DFT results

According to PBEsol+DMFT, lithium rhodate(IV) (Immm) has a theoretical band-gap energy of 0.00 eV. According to r²SCAN+U, NaAgFeCl₄ (I2₁2₁2₁) has a theoretical band-gap energy of 2.69 eV. According to HSE06, CuCo2F9 (C2) has a theoretical band-gap energy of 3.02 eV. According to HSE06, Cs2TiClBr5 (I4mm) has a theoretical band-gap energy of 2.82 eV. According to rev-vdW-DF2, ordered TaWS₃.₅Te₀.₅ (P3m1) has a theoretical band-gap energy of 0.00 eV. According to HSE06, Sc2Te3 (C2/c) has a theoretical band-gap energy of 0.58 eV. According to AM05, La₅As₄Bi (I4/mmm) (-3% strain along the [110] axis, no transverse cell relaxation) has a theoretical band-gap energy of 0.00 eV. According to HSE06, Ca15ZnAl24O52 (R3m) has a theoretical band-gap energy of 5.50 eV. At the HISS+SOC level, ordered CdHf₀.₅Zr₀.₅N₂ (Imma) (ordering with Imma symmetry, 62% of pairs unlike) (remark: doubtful) shows a theoretical band-gap energy of 0.61 eV. Experimentally, TaON (P21/c) has a band gap of 2.4 eV (powder, diffuse reflectance). According to r²SCAN+rVV10, β-tantalum oxynitride has a theoretical band-gap energy of 2.32 eV. According to HSE06, Tl₂PbPaBr₈ (P2/m) has a theoretical band-gap energy of 3.21 eV. According to HSEsol, the (110) surface of MgNi2Al (P4/mmm) (4.1 Å film) has a theoretical band-gap energy of 0.00 eV. According to HSE06, Fe₂PdO₅ (C2/c) has a theoretical band-gap energy of 1.91 eV. According to HSE06, potassium hexafluoronickelate(IV) (P6₃mc) has a theoretical band-gap energy of 4.58 eV. According to HSE06, LiAlW₂N₄ (Pnnm) has a theoretical band-gap energy of 1.32 eV. According to r²SCAN50, CsB₃S₅ (P1) has a theoretical band-gap energy of 6.15 eV. According to r²SCAN+D3(BJ)-ATM, RhCu5 (P2/m) has a theoretical band-gap energy of 0.00 eV. According to optB88-vdW, Ta₃Nb₂Rh (P4/mmm) has a theoretical band-gap energy of 0.00 eV. In the lab, Li2O (Fm-3m) shows an optical gap of 6.6 eV (optical absorption). At the DD-r²SCANH level, antifluorite lithium oxide shows a theoretical band-gap energy of 8.55 eV. According to LAK, MoSi2-type Ti2Pd (I4/mmm) has a theoretical band-gap energy of 0.00 eV. According to r²SCAN+rVV10, MgNi₃S₄ (P4̄3m) ([001], [110] shear strain component = +3%) has a theoretical band-gap energy of 0.00 eV. At the HSE12 level, Rh₂Sn (110) (Pnma) (10.0 Å thick layer) shows a theoretical band-gap energy of 0.00 eV. At the r2SCAN level, zinc hexafluorosilicate (P3̄1c) shows a theoretical band-gap energy of 6.76 eV. According to DD-RSH-CAM, PdZnF6 (R-3) has a theoretical band-gap energy of 6.65 eV.